Formula & Symmetry & System & observed & Functional & Remark & Result \\
\hline
Sr2Cu2TeSF2 & P4mm & - & - & DFT (r2SCAN) & - & effective e$_{33}$ along the optimum direction 0.12 C/m2; maximum d$_{33}$ over all directions 1.5 pC/N; largest piezoelectric shear constant d 2.1 pC/N; hydrostatic piezoelectric strain coefficient (magnitude) 1.3 pC/N; largest longitudinal piezoelectric voltage constant 14.8 mV m/N; largest squared thickness coupling factor 0.2 % \\
hcp elemental tantalum & P6$_3$/mmc, No. 194 & - & - & OFR2 & - & mean density of states in a window of roughly ±0.2 eV centred on E$_F$ 1.248 states/eV per atom; average v$_F$ 4.964 10⁵ m/s; energy difference ΔE with respect to the Pm$\bar{3}$n phase 261.9 meV per atom \\
D022-TiGa$_3$ & I4/mmm, No. 139 & - & - & DFT (r2SCAN) & - & majority-minus-minority spin polarisation of the current 0.00 %; smallest principal value of the plasma frequency tensor 4.49 eV; plasma frequency maximized over polarization directions 4.98 eV; ρ$_{0λ}$ 14.3 10⁻¹⁶ Ω m²; product of bulk resistivity and mean free path along the most favourable axis 13.9 10⁻¹⁶ Ω m²; ρλ figure of merit along the least favorable axis 15.1 10⁻¹⁶ Ω m² \\
plumbous fluoride & Fm$\bar{3}$m, No. 225 & (110) surface, top layer a half layer of PbF$_2$, then PbF$_2$, from the bulk band edges & - & hybrid DFT (HSE06) & - & surface electron affinity 1.5 eV \\
Ge4SeTe3 & P2/c & (010) surface, 16.5 Å film & - & hybrid DFT (HSE06) & - & theoretical band gap 0.8 eV \\
NiRhAl$_2$ & P4/mmm, No. 123 & - & - & DFT (r2SCAN) & - & Fermi-level DOS projected onto Ni 3d orbitals (per eV per Ni atom) 0.64; Fermi-level DOS projected onto Rh 4d orbitals (per eV per Rh atom) 0.67; Fermi-level DOS projected onto Al 3p orbitals (per eV per Al atom) 0.26 \\
PZT 20/80 & Cmm2, No. 35 & Eu-for-Pb substitution (EuPb), 4e site (0, 0.2, -0.01) & - & hybrid DFT (HSE06) & - & ε(0/+) − E$_v$ 2.10 eV; E$_c$ − ε(0/+) 1.11 eV \\
CuNi$_2$SeS$_2$ & Cmc2$_1$, No. 36 & - & - & DFT (r2SCAN) & - & V$_{zz}$ at the Cu nucleus 2.67 ×10²¹ V/m²; EFG asymmetry parameter η at the Cu site 0.17; magnitude of e²qQ/h at the Cu site 14.2 MHz; Cu NQR frequency ν$_{NQR}$ (highest line) 7.12 MHz; V$_{zz}$ at the Ni nucleus -4.04 ×10²¹ V/m²; EFG asymmetry parameter η at the Ni site 0.89 \\
AuMg3N & Pm-3m & - & - & optB88-vdW & - & lowest optical phonon frequency at Γ (imaginary shown as negative) 115.8 cm-1 \\
Y6TeO12 & R-3 & - & - & hybrid DFT (HSE06) & - & theoretical minimum direct band gap 4.91 eV; theoretical E$_g$ (with SOC) 4.76 eV; theoretical E$_g$^dir (with SOC) 4.90 eV \\
PdSi & Pm-3m & - & PdSi (Pnma): volume 14.65 Å³/atom (diffraction) & hybrid DFT (HSE06) & - & mean atomic volume 14 Å³ per atom \\
Ta$_2$WMn & P4/mmm, No. 123 & (110) surface, 11.0-Å-thick slab & - & vdW-DF-cx & doubtful: it includes the strain energy of another functional's geometry & γ$_{surf}$ 3.3 J m⁻² \\